{"compound": "ZrMo3Tc4", "space_group": "Im-3m", "method": "r²SCAN", "density [g/cm³]": 10.28, "energy above competing phases [meV/atom]": 66, "cohesive energy [eV/atom]": 6.04, "states at Fermi level [per eV per atom]": 0.78}
{"compound": "RuNbN2", "space_group": "P-6m2", "method": "PET-OMat-S (machine-learned potential)", "lowest optical phonon at the zone centre (negative if imaginary) [cm⁻¹]": -196.3}
{"compound": "ordered Hf0.5Ti0.5O2", "space_group": "I41/amd", "method": "optB86b-vdW", "calculated band gap [eV]": 3.54, "lab value": "Hf0.5Ti0.5O2 (orthorhombic, Pbcn): optical gap = 3.42 eV (film, annealed, indirect allowed transition, XPS Hf:Ti 0.38:0.62, optical absorption)"}
{"compound": "LiNb3I8", "space_group": "P3m1", "method": "r²SCAN+D4", "holes' least distance to the next band, among the states near their edge [eV]": 0.77, "hole mass in the lightest direction [mₑ]": 1.85, "hole mass in the heaviest direction [mₑ]": 3.55, "holes' distance to the next band at their edge [eV]": 0.91, "mean hole mass within the layers [mₑ]": 3.55}
{"compound": "anti-NiAs-type rhodium monoboride", "method": "r²SCAN", "density [g/cm³]": 9.35, "energy above competing phases [meV/atom]": -64, "cohesive energy [eV/atom]": 6.25, "states at Fermi level [per eV per atom]": 0.13}
{"compound": "Bi2Be2O5", "space_group": "C2", "method": "r²SCAN", "energy of formation [eV per atom]": -1.72}
{"compound": "SrGaSnH", "space_group": "P3m1", "system": "under uniaxial strain of +4.5% in the [0001] direction, other dimensions fixed", "method": "PBE+D3", "energy relative to the unstrained cell [meV/atom]": 6.924, "uniaxial stress, positive in tension [GPa]": 2.163}
{"compound": "solid solution of 50% WSe2 in WS2, doped to 10^18 cm⁻³ with P and to 10^19.1 cm⁻³ with F (growth at 600 °C, anion share 0.7)", "method": "VASP (PBEsol with hybrid band edges)", "remark": "in holes, at the solubility limit", "log10 of the doping limit per cm³": 17.12}
{"compound": "rutile molybdenum dioxide", "method": "PBEsol", "lattice constant a [Å]": 4.620, "lattice constant c [Å]": 3.163, "density [g/cm³]": 6.295, "mean distance to the nearest neighbour [Å]": 1.992, "shortest distance between two atoms [Å]": 1.992, "lab value": "a = 4.847, c = 2.814 Å (diffraction); MoO2 (monoclinic, P21/c): density = 6.34 g/cm³"}
{"compound": "SiPN3", "space_group": "Pna21", "method": "r²SCAN+rVV10", "density [g/cm³]": 3.01, "cohesive energy [eV/atom]": 5.41}
{"compound": "BaPtSn", "space_group": "P-6m2", "system": "wavelength: 532, thickness: 10", "method": "PBEsol", "least plasma energy over polarisations [eV]": 3.75, "reflectance at 532 nm [%]": 46, "plasmonic quality −ε1/ε2 at 532 nm": 0.35, "lightness L*": 76, "redness a*": 7, "yellowness b*": 13}
{"compound": "C (carbon)", "space_group": "R-3m", "system": "free-standing 2D crystal, 2-layer-thick film", "method": "rev-vdW-DF2", "cleavage energy [J/m²]": 0.39}
{"compound": "RbPbSnTe2Cl", "space_group": "Pmn21", "method": "HSE06", "energy above competing phases [meV/atom]": 37}
{"compound": "Li3MgSn4", "space_group": "P4/mmm", "method": "r²SCAN with the coupling to phonons", "Sommerfeld coefficient γ in r2SCAN [mJ/(mol K²)]": 8.84}
{"compound": "K4LiAlS4", "space_group": "I222", "method": "PBE", "density [g/cm³]": 1.98, "energy above competing phases [meV/atom]": -19, "cohesive energy [eV/atom]": 3.37}
{"compound": "ZnSe (zinc selenide)", "system": "under biaxial strain of +1% in the (001) plane", "method": "PBEsol", "calculated band gap [eV]": 1.16, "lab value": "unstrained ZnSe (zincblende, F-43m): band gap = 2.67 eV"}
{"compound": "PON", "space_group": "I212121", "method": "r²SCAN", "volume [Å³ per atom]": 12.4}
{"compound": "MnTiI4", "space_group": "R-3m", "system": "double counting: following, kelvin: 600", "method": "PBEsol+DMFT at 600 K, paramagnetic", "gap of the paramagnet by DMFT [eV]": 1.1, "paramagnet's largest lasting local moment along one axis by DMFT [μB]": 4.9, "largest instantaneous local moment along one axis by DMFT [μB]": 4.90}
{"compound": "rock-salt yttrium arsenide", "method": "r²SCAN+rVV10", "density [g/cm³]": 5.56, "energy above competing phases [meV/atom]": -294, "cohesive energy [eV/atom]": 5.54, "states at Fermi level [per eV per atom]": 0.08, "lab value": "density = 5.59 g/cm³ (cubic), cohesive energy = 1043 kJ/mol (heats of formation)"}
{"compound": "Hf2ZrSe6", "space_group": "C2/m", "system": "free-standing 2D crystal, 1-layer-thick film", "method": "PET-MAD-S 1.6+D3(BJ) (machine-learned potential)", "cleavage energy [J/m²]": 0.34}
{"compound": "cubic strontium titanate", "method": "r²SCAN with independent particles and HSE06's gap", "electronic permittivity by independent particles": 4.96, "Abbe number": 18.4, "spread of the onset of absorption between polarisations [eV]": 0.00, "limiting solar efficiency of a film 500 nm thick [%]": 0.4, "absorption coefficient at 589 nm [per μm]": 0.00, "lab value": "electronic permittivity = 6.1 (refractive index squared)"}
{"compound": "GeSn2ZnO4", "space_group": "Imm2", "system": "at 3 GPa", "method": "HSE06@PBE", "calculated band gap [eV]": 1.57}
{"compound": "CeGa2", "space_group": "Imma", "method": "PBE", "net moment [μB per atom]": 0.33, "lab value": "CeGa2 (P6/mmm): saturation moment per atom = 0.4667 μB"}
{"compound": "MgAgSn", "space_group": "F-43m", "method": "LDA", "remark": "without LO-TO splitting", "top optical phonon [cm⁻¹]": 204}